With rev-vdW-DF2, we obtain for trigonal Sn2HfS6 (P-31m) a calculated minimum vertical band gap of 0.692 eV.
Calculations on orthorhombic SnGe3Te4 (Pmmm) with r²SCAN+rVV10 yield a DOS(EF) (with SOC) of 0.01 per eV per atom.
With r²SCAN+rVV10, we obtain for tetragonal SnPbTe2 (P4/mmm) a shear modulus of elasticity of 29 GPa and an E of 73 GPa.
Calculations on rhombohedral Al3Ni2CoPt2 (R3m) with DFT-PBEsol yield a formation enthalpy of -0.6 eV atom⁻¹.
Calculations on a CsCl-type PrCd (100)/tetragonal HfO2 (001) junction with r²SCAN+rVV10 (remark: this method failed a lab check: work of separation) yield a work of separation per unit area of 1.67 J m-2.
Calculations on tetragonal Ga3Nb5(101) (I4/mcm) (9.0 Å thick film) with DFT (r2SCAN) yield a work function φ of 4.1 eV.
Calculations on beta-SeO2 with r²SCAN and r²SCAN+rVV10 (remark: signs depend on the cell's orientation) yield a linear electrooptic coefficient r33 (electronic only) of 2.71 pm/V, a linear electrooptic coefficient r51 (electronic only) of 1.49 pm/V, a linear electrooptic coefficient r13 (electronic only) of 1.09 pm/V, a linear electrooptic coefficient r42 (electronic only) of 0.27 pm/V and a linear electrooptic coefficient r23 (electronic only) of 0.24 pm/V.
Calculations on monoclinic Mn3Tl2F8 (C2/m) with r²SCAN+U yield a Vzz(Tl) of -5.63 ×10²¹ V/m² and an EFG asymmetry parameter η at the Tl site of 0.40.
Calculations on CuAuSn (I4/mmm) with DFT (r2SCAN) (remark: without LO-TO splitting) yield a highest Γ-point phonon frequency of 172 cm-1.
With DFT (r2SCAN), we obtain for thortveitite (Sc2Si2O7) (C2/m) a mass density of 3.39 g cm⁻³, an E_compound − E_competing phases of -31 meV per atom and an E_coh of 6.83 eV atom⁻¹. In experiments on it, the density is 3.39 g/cm³.
With DFT (r2SCAN), we obtain for tetragonal MgY2Ca (P4mm) a spectral extent of optical hyperbolicity of 0.00 eV and an average interband dielectric loss factor ε″ over the 800–2500 nm band of 34.
With hybrid DFT (HSE06), we obtain for rhombohedral Zr3RhS6 (R-3) a largest absolute integrated magnetization in any Rh atomic sphere of 0.87 μ_B.
Calculations on tetragonal NbNaO3 (I-42d) with DFT (r2SCAN) yield a formation enthalpy of -2.6 eV atom⁻¹. Experiment gives NbNaO3 (orthorhombic perovskite, Pbcm) a formation enthalpy of -1299 kJ/mol (powder, 298 K, oxide melt solution calorimetry with thermochemical cycle).
With r²SCAN+rVV10, we obtain for a cubic InAs (111)A/hexagonal CdS (0001)B junction a work of separation per unit area of 1.68 J m-2, a shortest nearest-neighbour distance across the interface of 2.51 Å and an interface dipole of -1.14 eV.
With r²SCAN+U, we obtain for Mg2Ta2VO8 (C2/c) a ∂Eg/∂p of -33.5 meV/GPa, a calculated band gap volume deformation potential of 5.08 eV, a calculated logarithmic volume derivative of the minimum direct bandgap of 5.00 eV, a d ln M/d ln V of 0.23 and a K of 152 GPa.
Calculations on monoclinic Mg4Y3S8 (C2/m) with DFT (r2SCAN) (remark: metallic, and in good metals electrons carry most of the heat) yield a Pugh's ratio B/G of 1.65, a longitudinal wave speed cL of 6.48 km s⁻¹, a transverse speed of sound of 3.75 km s⁻¹, an average sound velocity of 4.17 km s⁻¹, a Debye temperature θD of 451 K and a minimal lattice thermal conductivity (k_min) of 1.0 W m-1 K-1.
With DFT (r2SCAN), we obtain for LiInRh4O8 (F-43m) an In 5s PDOS per atom integrated over occupied states of 0.6, a centroid of the occupied In 5s PDOS (E_VBM = 0) of -6.02 eV, an In 5p PDOS per atom integrated over occupied states of 0.7, a centroid of the occupied In 5p PDOS (E_VBM = 0) of -5.49 eV, a Rh 4d PDOS per atom integrated over occupied states of 7.3 and a centroid of the occupied Rh 4d PDOS (E_VBM = 0) of -2.24 eV.
With DFT (r2SCAN), we obtain for neutral In(Al) (site 2 of 2) in monoclinic Al3In5N8 (Pm) (32-site supercell, all Δμ = 0 relative to the elemental phases) a formation energy E_f of 3.4 eV.
With DFT (r2SCAN), we obtain for rock-salt YP an atomic volume of 23 Å^3/atom. When it is measured, the volume is 22.57 Å³/atom (diffraction).
With r²SCAN + SOC, we obtain for C34H30O8 (P-1) a magnitude of the valence-band spin splitting of 0.00 meV, a linear-in-k valence-band spin-splitting parameter of 0.00 eV Å, a spin splitting ΔCB of 0.00 meV and a linear spin-splitting coefficient of the conduction band of 0.00 eV Å.
With DFT (r2SCAN), we obtain for tetragonal MoVTa6 (I4/mmm) a Ta 5d PDOS per atom integrated over occupied states of 4.0, a barycentre of the filled part of the Ta 5d band referenced to the Fermi energy of -1.87 eV, a V 3d PDOS per atom integrated over occupied states of 3.8, a barycentre of the filled part of the V 3d band referenced to the Fermi energy of -1.49 eV, a Mo 4d PDOS per atom integrated over occupied states of 5.4 and a barycentre of the filled part of the Mo 4d band referenced to the Fermi energy of -1.99 eV.
With DFT (r2SCAN), we obtain for tetragonal Sc2SbO2 (I4/mmm) an incompressibility of 92 GPa.
Calculations on hole carriers in monoclinic UCdSr2O6 (P2_1/c) with r²SCAN + SOC yield a maximum S²σ/τ at 300 K of 19 ×10¹⁰ W/(m K² s), a maximum S²σ/τ at 600 K of 35 ×10¹⁰ W/(m K² s) and a maximum S²σ/τ at 900 K of 39 ×10¹⁰ W/(m K² s).
Calculations on tetragonal Sr3GeO5 (P4/ncc) with r²SCAN + SOC yield a magnitude of the valence-band spin splitting of 0.00 meV, a linear-in-k valence-band spin-splitting parameter of 0.00 eV Å, a spin splitting ΔCB of 0.00 meV and a linear spin-splitting coefficient of the conduction band of 0.00 eV Å.
With r²SCAN+U, we obtain for tetragonal Cu2AgSrF8 (I-4) a convex hull distance ΔE_hull of 115 meV per atom and a mass density of 4.88 g cm⁻³.
Calculations on tetragonal CuIrRh2 (P4/mmm) with DFT (r2SCAN) yield a bare plasma frequency ωpl of 6.42 eV, a root mean square (RMS) electron velocity on the Fermi surface of 5.26 ×10⁵ m/s, an electrical resistivity times electron MFP of 6.88 ×10⁻¹⁶ Ω m², a minimum plasma energy ħω_p of 5.55 eV, a ħω_p (max) of 6.81 eV and a resistivity × MFP along the best axis of 6.06 ×10⁻¹⁶ Ω m².
Calculations on the (110) surface of cubic perovskite SrCoO3 (Pm-3m) with DFT (r2SCAN) yield an E_surf of 0.9 J m-2.
Calculations on hexagonal Pd6MgSi4 (P-6m2) with DFT (r2SCAN) yield an ε2^inter(0.5 eV) of 49, an ε2^inter(0.75 eV) of 40, an ε2^inter(1 eV) of 37, an ε2^inter(1.25 eV) of 34, an ε2^inter(1.5 eV) of 24 and an ε2^inter(2 eV) of 14.
Calculations on the InAs1−xPx (x = 0.9375)/In0.625Al0.375P0.6875Sb0.3125 heterojunction on a (001) InAs substrate with HSE06 + SOC yield a barrier height for electrons going from InAs0.0625P0.9375 to In0.625Al0.375P0.6875Sb0.3125 of 0.434 eV, a barrier height for holes going from InAs0.0625P0.9375 to In0.625Al0.375P0.6875Sb0.3125 of -0.283 eV, a calculated band gap of InAs0.0625P0.9375 of 0.947 eV and a calculated band gap of In0.625Al0.375P0.6875Sb0.3125 of 1.10 eV.
Calculations on NaTlZrF6 (P-31c) with DFT (r2SCAN) yield a convex hull distance ΔE_hull of 42 meV per atom, an E_coh of 4.93 eV atom⁻¹, a mass density of 4.24 g cm⁻³ and a ΔHf (incl. SOC) of -3.337 eV atom⁻¹.
Calculations on P-3m1 TiS2(0001) on C2/m ZnV2O6(10-1) with r²SCAN+rVV10 with HSE06 band edges yield a barrier height for holes going from TiS2 to ZnV2O6 of 1.97 eV and a barrier height for electrons going from ZnV2O6 to TiS2 of -1.00 eV.
Calculations on V(Dy) in double perovskite NbDySr2O6 (at the chemical potential limit most favorable to the defect) with r²SCAN with HSE06 band edges yield a formation energy for EF in the middle of the band gap of 1.57 eV.